DFT results

Task: estimate the r2SCAN result for tetragonal Li₄RhPdTl₂ in P4̄m2, No. 115.
Answer: L* 83, CIELAB red-green coordinate a* 1, CIE b* 8 and chroma (C*_ab) 8

Task: estimate the r2SCAN result for orthorhombic Ba₂Co₃P₃ in Immm, No. 71 (in the unit cell of Ba₂Pd₃P₃).
Answer: mean nearest-neighbour distance 2.584 Å and average Co-site bond length (first coordination sphere) 2.433 Å

Q: What does r2SCAN+rVV10 give for RbMgRhCl6 in P312?
A: The hole effective mass in the ab plane is 12 m_e and the m_h* along c is 14 m_e.

Task: estimate the r2SCAN with HSE06 band edges result for interstitial Y in Y3InO6 in R-3 (remark: further charges may be stable).
Answer: number of unpaired electrons (q = +3) 0.00, number of unpaired electrons (q = +1) 0.00, number of unpaired electrons (q = 0) 1 and number of unpaired electrons (q = -1) 0.00

Q: What does r2SCAN+rVV10 give for triclinic tantalum diselenide in P1̄, No. 2?
A: The area-normalized exfoliation energy is 22.7 meV Å⁻², the energy of exfoliation is 80 meV atom⁻¹ and the monolayer IP is 5.25 eV.

Q: What does r2SCAN give for TaBO4 in I41/amd?
A: The incompressibility is 299 GPa.

Q: What does r2SCAN+U give for orthorhombic RbPu₂F₇ in Cmmm, No. 65?
A: The principal EFG component V_zz at the Rb site is -3.75 ×10²¹ V/m², the electric field gradient asymmetry η at the rubidium nucleus is 0.62, the size of the Rb NMR quadrupolar coupling C_Q is 12.1 MHz and the highest-frequency Rb NQR line is 6.44 MHz.

Q: What does r2SCAN+rVV10 with HSE06 band edges give for the Br_{Te} defect in orthorhombic Ba₂Ge₂Te₅ in Pna2₁, No. 33 (site 4a: 0.08 0.7 0.55)?
A: The donor level (0/+) above E_v is 1.09 eV, the donor level (0/+) below E_c is 0.26 eV, the acceptor level (−/0) above E_v is 1.13 eV and the acceptor level (−/0) below E_c is 0.22 eV.

Q: What does r2SCAN give for monoclinic Mg₂Ga₅ in C2/m, No. 12?
A: The elastic tensor component C46 is -0.2 GPa.

Task: estimate the HSE12s result for the Cᵢ⁰ defect in tetragonal Ca₂Ni₄ZnP₃ in P4̄m2, No. 115 (supercell of 30 atoms).
Answer: DOS within ~0.4 eV of E_F 0.318 states/eV per atom

Task: estimate the r2SCAN+U+rVV10 result for monoclinic (NH₃OH)₂TiF₆·2H₂O in P2₁/c, No. 14.
Answer: elastic tensor component C44 11.0 GPa, elastic tensor component C55 8.3 GPa, elastic tensor component C66 13.1 GPa, elastic tensor component C15 -7.2 GPa, elastic tensor component C25 -2.7 GPa and elastic tensor component C35 -6.3 GPa

Task: estimate the r2SCAN+U result for orthorhombic TlZnMoF₆ in Imma, No. 74.
Answer: average Bader volume of Tl 33.6 Å^3, average Bader volume of Zn 8.4 Å^3, average Bader volume of Mo 13.0 Å^3 and average Bader volume of F 14.9 Å^3

Q: What does HSE06 give for monoclinic strontium iron tungstate?
A: The highest Fe on-site moment magnitude within atom-centered spheres is 3.46 μ_B.
Experimentally, Sr2FeWO6 (P21/c) has an ordered moment of 3.86 μB (for Fe, 10 K, neutron powder diffraction).

Task: estimate the r2SCAN with HSE06 band edges result for the Nᵢ defect in trigonal Y₂ScN₃ in P3̄m1, No. 164.
Answer: double donor level (+/2+) below E_c 0.60 eV, donor level (0/+) above E_v 0.78 eV, donor level (0/+) below E_c 0.22 eV, acceptor level (−/0) above E_v 0.89 eV and acceptor level (−/0) below E_c 0.10 eV

Q: What does r2SCAN+rVV10 with HSE06 band edges give for Cc Cu2SiSe3(010) on I-42d CuGaSe2(110)?
A: The valence-band offset (film minus the substrate) is 0.380 eV and the conduction-band offset (film minus the substrate) is 0.430 eV.

Task: estimate the r2SCAN result for hexagonal Am(BF₄)₃ in P6₃/m, No. 176.
Answer: density-of-states mass of conduction electrons 25 m_e, electron effective density of states (Nc) at 300 K 3e+21 cm⁻³, splitting between the lowest CB and the next like-spin CB 0.00 eV, energy separation to the opposite-spin conduction band minimum 2.59 eV, effective hole mass for density of states calculations 28 m_e and N_v at 300 K 3.7e+21 cm⁻³

Task: estimate the r2SCAN+U result for a (001) slab of triclinic SrZnNi(PO₄)₂ in P1̄, No. 2 (top layer Sr, then O).
Answer: computed forbidden gap width at the crystal surface 3.87 eV

Task: estimate the r2SCAN result for alpha-sodium azide.
Answer: elastic tensor component C44 2.4 GPa, elastic tensor component C55 16.0 GPa, elastic tensor component C66 12.2 GPa, elastic tensor component C15 15.8 GPa, elastic tensor component C25 0.2 GPa and elastic tensor component C35 21.6 GPa

Task: estimate the r2SCAN result for Sc4W2Zn3C3 in C2/c.
Answer: principal EFG component V_zz at the W site 12.4 ×10²¹ V/m² and electric field gradient asymmetry η at the tungsten nucleus 0.09

Q: What does r2SCAN give for cubic Ti₂MnRh in Fm3̄m, No. 225?
A: The ΔE_f is -0.53 eV atom⁻¹.

Task: estimate the r2SCAN result for orthorhombic SrIn₃Ga₂ in Immm, No. 71.
Answer: Sr-4d N(E_F) per eV per Sr atom 0.32, In-5s N(E_F) per eV per In atom 0.090, In-5p N(E_F) per eV per In atom 0.26, Ga-4s N(E_F) per eV per Ga atom 0.084 and Ga-4p N(E_F) per eV per Ga atom 0.23

Q: What does r2SCAN give for orthorhombic La₂MgO₄ in Cmce, No. 64?
A: The ΔE_f is -3.44 eV atom⁻¹.

Q: What does r2SCAN+U give for mullite-type Bi₂Fe₄O₉ (absolute temperature 300 K)?
A: The 100 × F_cubic/F_harmonic at classical thermal displacements is 17, the % of heat-carrying phonon scattering from 4ph processes is 12 and the off-diagonal contribution to lattice thermal conductivity in percent is 12.

Q: What does r2SCAN give for MgInRhO4 in P4122?
A: The electron effective mass m* is 0.46 m_e.

Q: What does r2SCAN give for CuAlF6 in R-3?
A: The maximum phonon frequency is 703 cm^-1, the highest zone-center longitudinal optical phonon frequency is 683 cm^-1, the phonon band centre is 348 cm^-1, the Debye temperature from the mean phonon frequency is 667 K, the maximum phonon gap width Δω_max is 0 cm^-1 and the E_ZPE is 64.6 meV atom⁻¹.

Q: What does r2SCAN+U give for KCrAs2O7 in P-1?
A: The 4p-projected electron count per As site in the occupied bands is 1.2, the normalized first moment of the occupied As 4p projected density of states about the VBM is -5.44 eV, the 2p-projected electron count per O site in the occupied bands is 5.0 and the normalized first moment of the occupied O 2p projected density of states about the VBM is -3.13 eV.

Q: What does r2SCAN give for tetragonal CaAuZn₂Si in I4mm, No. 107?
A: The principal EFG component V_zz at the Ca site is 2.10 ×10²¹ V/m², the electric field gradient asymmetry η at the calcium nucleus is 0.00, the size of the Ca NMR quadrupolar coupling C_Q is 2.08 MHz, the highest-frequency Ca NQR line is 0.445 MHz, the principal EFG component V_zz at the Zn site is 2.46 ×10²¹ V/m² and the electric field gradient asymmetry η at the zinc nucleus is 0.21.

Q: What does r2SCAN give for cubic silver hexafluoroantimonate in Ia3̄, No. 206?
A: The frequency of the strongest IR mode is 625 cm^-1, the intensity of the strongest IR band is 845 km/mol, the IR intensity summed over all modes is 1421 km/mol and the largest ω_LO among the polar modes is 674 cm^-1.

Task: estimate the r2SCAN result for Ca3Ga2As4 in Pnnm.
Answer: elastic tensor component C44 49.6 GPa, elastic tensor component C55 38.3 GPa and elastic tensor component C66 28.4 GPa

Q: What does r2SCAN+rVV10 shifted to the HSE06 gap give for monoclinic Li₂In₂GeSe₆ in Cc, No. 9?
A: The computed energy difference ΔE (absorption onset minus band gap) is 0.58 eV, the direct optical absorption onset E_onset at 10 μm⁻¹ is 3.34 eV, the optical absorption coefficient for vertical transitions at a wavelength of 589 nm is 0.00 per μm and the ideal solar cell efficiency for a 0.5 μm thick absorber with direct absorption only is 7.8 %.

Q: What does r2SCAN+U+rVV10 give for BiV3O6 in C2/m?
A: The ΔE_f is -2.14 eV atom⁻¹.

Task: estimate the r2SCAN+U result for monoclinic TlPb₂CeBr₈ in P2/m, No. 10.
Answer: modulus of the Ce atomic spin moment with SO coupling 1.00 μ_B and total m_s (with SOC) 0.99 μB per formula unit